Within rMS-RPBEl, Ga3Bi (P6_3/mmc, hexagonal) is found to have a density of states within about 0.4 eV of the Fermi level of 0.351 states/eV per atom. omega-phase titanium was studied in vdW-DF-cx, where its density of states within about 0.4 eV of the Fermi level equals 1.208 states/eV per atom. TaNb2MoCo8 (P3m1, trigonal) (pressurized to 2.5 GPa) was studied in HSE06, where its density of states within about 0.4 eV of the Fermi level equals 0.490 states/eV per atom, its spin polarisation near the Fermi level equals -6.81 % and its largest spin moment on one atom equals 2.212 μB. Ba4Cd (P-1) was studied in HISS, where its density of states within about 0.4 eV of the Fermi level equals 1.103 states/eV per atom. Within LDA, ordered HfSnS2.5Se1.5 (Pm, monoclinic) (fixed Hf2Ti2S5Se3 cell) is found to have a density of states within about 0.4 eV of the Fermi level of 0.191 states/eV per atom. A neutral Zn monovacancy (VZn) (site 4 of 6) in Mg3Zn8Ga (Cm, monoclinic) (supercell size: 36 atoms) was studied in r²SCAN+D3(BJ)-ATM, where its density of states within about 0.4 eV of the Fermi level equals 0.275 states/eV per atom. WV3S8 (P-6m2, hexagonal) (fixed WMo3S8 cell) was studied in LDA, where its density of states within about 0.4 eV of the Fermi level equals 0.597 states/eV per atom, its spin polarisation near the Fermi level equals -1.38 % and its largest spin moment on one atom equals 0.290 μB. Hf5TiC2N4 (C2/m) (+1.5% biaxial strain in the (001) plane) was studied in r²SCAN, where its density of states within about 0.4 eV of the Fermi level equals 0.278 states/eV per atom and its mean in-plane stress, positive in tension equals 8.661 GPa. Within PBEsol, ordered Sr0.5Ca0.5MgCu2 (P4/mmm, tetragonal) (+1% strain applied along the [100] axis) is found to have a density of states within about 0.4 eV of the Fermi level of 0.429 states/eV per atom, an energy relative to the unstrained cell of 0.182 meV/atom and a uniaxial stress, positive in tension of 0.385 GPa. Within optB86b-vdW, Sr3Nb2TiO9 (P-3m1, trigonal) is found to have a density of states within about 0.4 eV of the Fermi level of 0.225 states/eV per atom. ZnRhF6 (P-3, trigonal) was studied in optPBE-vdW, where its density of states within about 0.4 eV of the Fermi level equals 0.644 states/eV per atom, its spin polarisation near the Fermi level equals -37.99 % and its largest spin moment on one atom equals 0.522 μB. Within BEEF-vdW, In3GaN2SbAs (Cm, monoclinic) is found to have a density of states within about 0.4 eV of the Fermi level of 0.139 states/eV per atom. Within LDA, Y4SnPTe2 (Cmmm, orthorhombic) (ordered P2/m structure with 62% unlike-atom pairs) is found to have a density of states within about 0.4 eV of the Fermi level of 0.379 states/eV per atom. MgCu9In2 (C2/m, monoclinic) was studied in PBEsol, where its density of states within about 0.4 eV of the Fermi level equals 0.376 states/eV per atom. Within PBEsol, neutral He at an interstitial site (He_i) in CaZn (Cmcm, orthorhombic) (supercell size: 24 atoms) is found to have a density of states within about 0.4 eV of the Fermi level of 0.750 states/eV per atom. Experimentally, Co (cubic close-packed (fcc), nanocrystalline, Fm-3m) has an ordered moment of 1.8 μB (film, 21.6 nm, for Co, 300 K, SQUID magnetometry). Within TM, beta-cobalt metal (ferromagnetic alignment) is found to have a density of states within about 0.4 eV of the Fermi level of 0.989 states/eV per atom, a spin polarisation near the Fermi level of -72.76 % and a largest spin moment on one atom of 1.728 μB.